When Y2LuScO6 (#187) is calculated with DFT-r2SCAN, the mean electron mass is 0.93 electron masses.
When Sr2MgAg3Bi4 (#115) is calculated with r²SCAN+rVV10, the permittivity at 633 nm (ε1) is 11 and the permittivity at 633 nm (ε2) is 16.
When MgYCo4 (#216) is calculated with PET-OMat-S (machine-learned potential), the lowest optical phonon at the zone centre (negative if imaginary) is 124.7 cm⁻¹.
When Zr3GeO8 (#121) is calculated with DFT-r2SCAN, the volume is 11.0 Å³ per atom. Experiment gives it a volume of 10.91 Å³/atom (diffraction).